TiV2O7 (Pa-3) | DFT-r2SCAN | elastic shear modulus: 38.6 GPa | Young's modulus: 97.4 GPa | transverse contraction ratio: 0.26 | crystallographic density D_x: 2.77 g/cm³ | bulk modulus (K): 67.8 GPa | Ranganathan–Ostoja-Starzewski anisotropy index: 0.24
SrAuBi (P63mc, No. 186) | r2SCAN+rVV10 | elastic shear modulus: 25.7 GPa | Young's modulus: 65.1 GPa | transverse contraction ratio: 0.27 | crystallographic density D_x: 9.37 g/cm³ | bulk modulus (K): 39.6 GPa | Ranganathan–Ostoja-Starzewski anisotropy index: 0.70
FePd8Cu2 (C2/m) | DFT-r2SCAN | net magnetization: 0.42 T | spin polarization at the Fermi level: -55 %
MnRuSi2 (Pmma, No. 51) | DFT-r2SCAN | Curie temperature: 170 K | mean-field critical temperature: 209 K | Θ_CW: 209 K
MoO3 (R-3c, No. 167) | DFT-r2SCAN | cell volume per atom: 12.7 A^3/atom [expt.: MoO3 (Pnma): volume = 12.69 Å³/atom (diffraction)]
NiAlSn (F-43m, No. 216) | DFT-r2SCAN | 3d-projected local density of states at the Fermi level per eV per nickel atom: 0.25 | 3p-projected local density of states at the Fermi level per eV per aluminum atom: 0.23 | 5s-projected local density of states at the Fermi level per eV per tin atom: 0.032 | 5p-projected local density of states at the Fermi level per eV per tin atom: 0.35
SrCaAuP (Cm, No. 8) | DFT-PBEsol (remark: doubtful: it relaxed to a cell whose proportions differ from the given one's by over 8%) | ΔH_f: -0.81 eV atom⁻¹
HfGe(BO3)2 (R-3) | DFT-r2SCAN | bulk modulus B: 129 GPa
InVO2 (C2/m, No. 12) | r2SCAN+U | bulk modulus B: 138 GPa
La2Cu4GaGe3 (P-4m2) | DFT-r2SCAN | ħω_p (intraband, unscreened): 4.81 eV | minimum unscreened ħω_p over polarizations: 3.84 eV | first (lowest) plasmon energy: 14.35 eV | solar absorptivity of the opaque material: 43 % | luminous transmittance of a 10 nm thick film: 29 % | width of the hyperbolic frequency range: 0.00 eV
PbSn2ZnSeS3 (Cm, No. 8) | PBEsol0+SOC | calculated E_gap: 1.79 eV
FeCoIr3 (R3m, No. 160) | DFT-r2SCAN | interband imaginary permittivity ε″ at 3 eV: 18 | interband imaginary permittivity ε″ at 5 eV: 6.5